Computed values

AgF (silver fluoride) (P63/mmc, hexagonal)
functional: DFT (r2SCAN)
a: 3.155 angstrom
c: 6.576 angstrom
mass per unit volume: 7.434 g/cm3
⟨d_NN⟩: 2.454 angstrom
smallest first-neighbour distance of fluorine: 2.454 angstrom
maximum first-shell F–neighbour separation r_max: 2.454 angstrom
experiment: AgF (rock salt (B1), Fm-3m): density = 7.076 g/cm³

ilmenite NaBiO3 (R-3)
functional: hybrid DFT (HSE06)
a: 5.566 angstrom
c: 16.104 angstrom
experiment: a = 5.567, c = 15.989 Å (ilmenite, powder neutron diffraction)

NbCuZn2 (Cmmm, orthorhombic)
functional: DFT (r2SCAN)
a: 3.977 angstrom
unit-cell parameter b: 3.984 angstrom
c: 7.146 angstrom
mass per unit volume: 8.425 g/cm3
⟨d_NN⟩: 2.601 angstrom
average distance between Cu and its 12 nearest neighbours: 2.625 angstrom

Ru4Cu3Al3 (Cm), +1.6% biaxial strain in the (001) plane
functional: DFT (r2SCAN)
a: 15.52 angstrom
unit-cell parameter b: 2.936 angstrom
c: 5.936 angstrom
mass per unit volume: 8.483 g/cm3
⟨d_NN⟩: 2.554 angstrom
smallest first-neighbour distance of ruthenium: 2.555 angstrom

Mg2ZrRh4Ge (P4/mmm, tetragonal)
functional: DFT (r2SCAN)
a: 4.323 angstrom
c: 6.410 angstrom

CaZn2N2 (P-3m1, trigonal)
functional: HSEsol
a: 3.416 angstrom
c: 5.920 angstrom
experiment: a = 3.464, c = 6.01 Å (powder X-ray diffraction)

CeB6 (cerium hexaboride) (Pm-3m, cubic)
functional: RPBE
a: 4.147 angstrom
experiment: a = 4.14 Å (CaB6 type (D21))

Mg4SnTe5 (Immm, orthorhombic)
functional: DFT (r2SCAN)
a: 4.256 angstrom
unit-cell parameter b: 6.090 angstrom
c: 21.36 angstrom
mass per unit volume: 5.121 g/cm3
⟨d_NN⟩: 2.983 angstrom

A15 Nb3Ge (Pm-3n), Ni substituting for Nb, 1 in 24
functional: DFT (r2SCAN)
a: 5.124 angstrom
average of the 14 shortest interatomic distances from the doping site: 2.974 angstrom
relative change in volume per atom: -1.306 %

orthorhombic cesium lead bromide (Pnma, orthorhombic), +0.8% strain applied along the [010] axis
functional: DFT (r2SCAN)
a: 9.809 angstrom
unit-cell parameter b: 4.648 angstrom
c: 16.92 angstrom
mass per unit volume: 4.994 g/cm3
⟨d_NN⟩: 3.119 angstrom
smallest first-neighbour distance of cesium: 3.706 angstrom
experiment: CsPbBr3 (orthorhombic perovskite, Pnma): a = 8.206, b = 8.258, c = 11.757 Å (300 K, Pbnm setting, powder XRD, on the paper's own axes); unstrained CsPbBr3 (orthorhombic, Pnma): density = 4.86 g/cm³

Hf3VP4 (P3m1, trigonal)
functional: DFT (PBEsol)
a: 3.576 angstrom
c: 11.90 angstrom
mass per unit volume: 8.953 g/cm3
⟨d_NN⟩: 2.496 angstrom

In(OH)3 (indium hydroxide) (R-3, rhombohedral)
functional: vdW-DF2
a: 11.668 angstrom
c: 7.054 angstrom

CsSrBi (P4/nmm)
functional: hybrid DFT (HSE06)
a: 5.798 angstrom
c: 9.051 angstrom
mass per unit volume: 4.688 g/cm3
⟨d_NN⟩: 3.580 angstrom
smallest first-neighbour distance of bismuth: 3.402 angstrom
maximum first-shell Bi–neighbour separation r_max: 3.402 angstrom

B3 beryllium telluride
functional: DFT (r2SCAN)
a: 5.663 angstrom
mass per unit volume: 4.998 g/cm3
⟨d_NN⟩: 2.452 angstrom
shortest distance between beryllium and a neighbouring atom: 2.452 angstrom
experiment: a = 5.626 Å (sphalerite, 298 K), density = 5.09 g/cm³ (zincblende, calculated (X-ray) density)

BaIrO3 (barium iridate) (C2/c, monoclinic), Gd_Ba center (10-fold site), sublattice concentration 1/6
functional: DFT (PBEsol)
a: 5.681 angstrom
unit-cell parameter b: 9.781 angstrom
c: 14.26 angstrom
average of the 10 shortest interatomic distances from the doping site: 2.662 angstrom
relative change in volume per atom: -1.390 %

Sr3Al2Si2 (C2/m), Sn substituting for Al, 1 in 10
functional: DFT (r2SCAN)
a: 6.428 angstrom
unit-cell parameter b: 19.25 angstrom
c: 4.208 angstrom
average of the 3 shortest interatomic distances from the doping site: 2.670 angstrom
relative change in volume per atom: 0.558 %